formula & space group & case & theory & remark & calculated band gap [eV] & experiment \\
\hline
Ba$_2$Y$_2$Zn$_8$O$_{13}$ (barium yttrium zinc oxide) & Cm & - & HSE06 & - & 3.21 & - \\
Sc$_2$C$_3$N$_6$ & R$\bar{3}$c & P = 5 GPa & HSE06 & - & 4.60 & - \\
TaNiPdAu & F222 & - & LDA & - & 0.00 & - \\
InGaO3 & R-3 & - & HSE06 & - & 3.42 & InGaO3 (β-Ga2O3 type, C2/m): band gap 3.3 eV (approximate) \\
AuNa$_2$K$_3$O$_2$Te & P$\bar{4}$m2 & biaxially strained by +1% in the (001) plane & HLE17 & - & 2.64 & - \\
MgV$_2$O$_4$ (magnesium vanadium oxide) & I4$_1$/amd & P = 5 GPa & PBEsol & - & 0.00 & - \\
trigallium heptachloride & Pna2$_1$ & - & HSE06 & - & 5.06 & - \\
CsInHfF$_6$ (cesium indium hafnium fluoride) & P312 & - & HSE06 & - & 4.87 & - \\
SnTaSSe$_3$ & P3m1 & - & optB88-vdW & - & 0.00 & - \\
K2Si4O9 & P63/m & - & r²SCAN & - & 5.57 & - \\
Zn$_3$CdSTe$_3$ & R3m & - & r²SCAN & - & 1.32 & - \\
BeZn3Te4 & P-43m & - & HSE06 & - & 2.71 & - \\
Mg$_5$ZnO$_6$ (magnesium zinc oxide) & P$\bar{3}$m1 & P = 20 GPa & HSE06 & - & 6.17 & - \\
Ba-Mg compound BaMg & Imma & - & r²SCAN & - & 0.00 & - \\
SiC & Imm2 & - & evGW0@r²SCAN & - & 1.37 & SiC (α (hexagonal), P63mc): band gap 3.0 eV \\
Hf-Pt-Ga compound HfPt$_2$Ga & P6$_3$/mmc & under biaxial strain of +1.5% in the (11$\bar{2}$0) plane, other dimensions fixed & HISS & - & 0.00 & - \\
Ba$_3$Au$_4$Sb$_4$ (barium gold antimonide) & C2/m & - & HSE06 & - & 0.00 & - \\
C$_9$H$_7$N$_3$ & P$\bar{1}$ & - & HSE06+D3(BJ) & - & 2.75 & - \\
K$_5$AuCl$_4$ (potassium gold chloride) & C2/m & - & HSE03 & - & 3.75 & - \\
CuFeAg$_2$As$_2$O$_8$ & P$\bar{4}$ & - & PBEsol & - & 0.00 & - \\
Sc$_{10}$In$_3$Te$_3$ (scandium indium telluride) & P$\bar{6}$2m & - & r²SCAN & - & 0.00 & - \\
ScCuSi (scandium copper silicide) & P2$_1$/m & - & HSE06 & - & 0.00 & - \\
Hf-Cu-Al compound HfCuAl$_2$ & P4/mmm & - & PBEsol & - & 0.00 & - \\
VInF$_3$ (vanadium indium fluoride) & Pm$\bar{3}$m & biaxially strained by -3% in the (111) plane & rMS-RPBEl & - & 0.85 & - \\
FrAmP$_2$O$_8$ & C2/m & - & r²SCAN & - & 0.36 & - \\
La-Rh-In compound La$_2$Rh$_2$In & P4/mbm & - & r²SCAN & - & 0.00 & - \\
Ga$_2$Te$_2$Se & Cc & - & WC & - & 1.21 & Ga2Te2Se (defect zincblende, vacancies without long-range order, F-43m): band gap 1.27 eV (optical transmission and reflectance) \\
YSmNBr$_3$ & C2/m & - & HSE06 & 4f levels left out & 2.78 & - \\
Ta-In compound Ta$_5$In$_3$ & Cmmm & - & PBEsol & - & 0.00 & - \\
Ag3SO4F & P-43m & -2.4% biaxial strain in the (001) plane & DD-RSH-CAM & - & 4.41 & - \\
LiGeNbO5 & Pnma & - & HSE06 & - & 5.26 & - \\
Pr$_2$SiO$_4$CN$_2$ & P$\bar{1}$ & - & HSE06 & 4f levels left out & 5.10 & - \\